Simulation summary

We ran r2SCAN meta-GGA on TlAuF4 (I4/mcm) and found that its E_form is -1.56 eV/atom.
When Al2AsP (R-3m) is calculated with DFT (PBE), the Debye temperature (elastic) is 466.1 K.
We ran HSE06 hybrid DFT on Ba2SiP4 (I-42d) and found that its calculated band gap is 1.53 eV.
In experiments on AgGaS2 (I-42d), the C33 is 75.8 GPa (chalcopyrite, Brillouin scattering), the C44 is 24.1 GPa (chalcopyrite, Brillouin scattering), the Poisson's ratio is 0.37 and the Debye temperature is 255 K (T → 0 K). When chalcopyrite AgGaS2 (I-42d) is calculated with DFT (PBEsol), the elastic tensor component C33 is 85.49 GPa, the elastic tensor component C44 is 26.94 GPa, the ν (Hill average) is 0.363, the longitudinal acoustic velocity (polycrystalline average) is 4.606 km s⁻¹, the transverse acoustic velocity v_T in polycrystalline form is 2.137 km s⁻¹ and the Debye temperature (elastic) is 260.0 K.
When half-Heusler ScNiSb (F-43m) is calculated with PET-OMAD-S (machine-learned potential), the volume is 18.3 Å^3/atom.
We ran DFT-LDA on MgZnO2 (P3m1) and found that its E_form is -2.32 eV/atom.
When AgTi(PO4)2 (C2/m) is calculated with r2SCAN meta-GGA, the E_form is -2.25 eV/atom.
When hexagonal ZrRuAs is calculated with DFT (PBEsol), the clean-limit London penetration depth is 102 nm, the superconducting coherence length in the clean limit is 8 nm, the relative width of the superconducting gap distribution on the Fermi surface is 29 % and the pair-breaking current density in the absence of defects is 118 MA/cm².
When ZrWN (P3m1) is calculated with MACE-MPA-0 (machine-learned potential), the lowest zone-center optical phonon frequency (negative if imaginary) is 83.60 1/cm.
We ran r2SCAN meta-GGA on Pb3La2Nd4O6 (I4/mmm) and found that its calculated density is 7.44 g/cm³, its E_hull (compound itself excluded from the hull) is -27 meV/atom and its DOS at the Fermi level is 0.30 per eV per atom.
When BeZn3S4 (P-43m) is calculated with DFT (PBE), the longitudinal acoustic velocity (polycrystalline average) is 5.840 km s⁻¹, the transverse acoustic velocity v_T in polycrystalline form is 3.237 km s⁻¹ and the Debye temperature (elastic) is 405.0 K.
When α-ZrNI (Pmmn) is calculated with r2SCAN+rVV10, the net spin moment is 0.00 Bohr magnetons per atom.
As measured, SnS (Pnma) has a density of 5.08 g/cm³ (288 to 298 K). When TlI-type tin(II) sulfide is calculated with optB86b-vdW, the calculated density is 5.23 g/cm³ and the E_hull (compound itself excluded from the hull) is 11 meV/atom.
We ran r2SCAN meta-GGA on Ni2PdAgN (P4/mmm) and found that its calculated band gap is 0.00 eV.
When CaCd (Pm-3m) (on the lattice of SrCd) is calculated with DFT (PBEsol), the elastic tensor component C44 is 18.88 GPa, the isotropically averaged Drude plasma energy is 5.815 eV, the directionally averaged resistivity–mean free path product is 11.63 10⁻¹⁶ Ω m², the ν (Hill average) is 0.156, the longitudinal acoustic velocity (polycrystalline average) is 2.985 km s⁻¹ and the transverse acoustic velocity v_T in polycrystalline form is 1.905 km s⁻¹.
When rock-salt sodium hydride is calculated with DFT (PBEsol), the Voigt–Reuss–Hill shear modulus is 20.44 GPa, the E_VRH is 47.81 GPa, the elastic tensor component C11 is 47.80 GPa, the elastic tensor component C12 is 12.30 GPa and the elastic tensor component C44 is 22.45 GPa.
When BaFeNiAs2 (I-4m2) (double counting: fixed, kelvin: 600) is calculated with PBEsol+DMFT at 600 K with a fixed double counting, paramagnetic, the energy gap from paramagnetic DMFT is 0.0 eV, the m*/m_band (DMFT) is 2.7, the γ per formula unit (DMFT) is 43.3 mJ/(mol K²), the largest long-lived local moment along one axis in paramagnetic DMFT is 1.5 μB and the largest single-axis instantaneous local moment from dynamical mean-field theory is 2.20 μB.
When HgZn5Te6 (Cm) (-1% biaxial strain in the (100) plane) is calculated with DFT-LDA, the hole eff. mass (directional harmonic avg.) is 0.154 m_0.
We ran r2SCAN meta-GGA on chalcopyrite zinc silicon diarsenide and found that its net spin moment is 0.00 Bohr magnetons per atom.
When RbNaBe2F6 (P2_1) is calculated with TASK, the calculated TASK band gap indirectness (E_dir − E_g) is 0.00 eV.
In experiments on Cs2PtBr6 (Fm-3m), the optical gap is 1.88 eV (powder). We ran HSE06@PBE on vacancy-ordered double perovskite Cs2PtBr6 (Fm-3m) and found that its calculated lowest direct bandgap is 2.396 eV.
Experimentally, InOF (Fddd) has a density of 6.6 g/cm³. When indium oxide fluoride (Fddd) is calculated with r2SCAN meta-GGA, the calculated density is 6.27 g/cm³ and the E_coh per atom is 4.28 eV/atom.
We ran LAK on CrMo3 (Fm-3m) and found that its near-Fermi-level density of states (DOS, window half-width ≈ 0.4 eV) is 0.584 states/eV per atom and its mixing energy relative to Cr and Mo in the Im-3m structure is 61.65 meV/atom.
When HgBr2 (rhombic, Cmc21) is measured, the density is 6.109 g/cm³ (298 K). We ran r2SCAN+D4 on mercury(II) bromide (P-3m1) and found that its calculated density is 6.65 g/cm³ and its E_hull (compound itself excluded from the hull) is 28 meV/atom.
When lithium hydride (P6_3/mmc) (carriers: holes) is calculated with PBEsol, with HSE06's band energies, the full-matrix-element hole mobility along the axis where it is largest is 660 cm2/V·s, the μ_p in the basal plane of a uniaxial (tetragonal, trigonal or hexagonal) crystal is 64 cm2/V·s, the hole mobility parallel to the c axis of a uniaxial crystal is 660 cm2/V·s, the μ(m*_DOS/m_0)^(3/2) for holes is 320 cm2/V·s, the hole transport lifetime τ_tr is 71 fs and the abs(S) at n_h = 10¹⁸ cm⁻³ (same model) is 440 uV/K.
When GaAl2PAs2 (Cm) is calculated with HSE06@PBE, the calculated band gap is 2.08 eV.
We ran r2SCAN meta-GGA on La2MgTiO6 (P21/c) and found that its clamped-ion permittivity ε_∞ computed with the r2SCAN functional is 4.81.
We ran r2SCAN meta-GGA on Al3AsS3 (Pmm2) and found that its net spin moment is 0.00 Bohr magnetons per atom.
When Li2Ge2Te3 (Cm) is calculated with r2SCAN meta-GGA, the calculated density is 4.90 g/cm³, the E_hull (compound itself excluded from the hull) is 95 meV/atom and the E_coh per atom is 2.99 eV/atom.
We ran HSE06@PBE on rhombohedral perovskite potassium niobium oxide (at 6 GPa) and found that its calculated lowest direct bandgap is 4.559 eV.
We ran r2SCAN+rVV10 on ThBeSi (P4/nmm) and found that its E_form is -0.38 eV/atom.
When FeInO3 (R3m) is calculated with r2SCAN meta-GGA, the E_form is -1.75 eV/atom.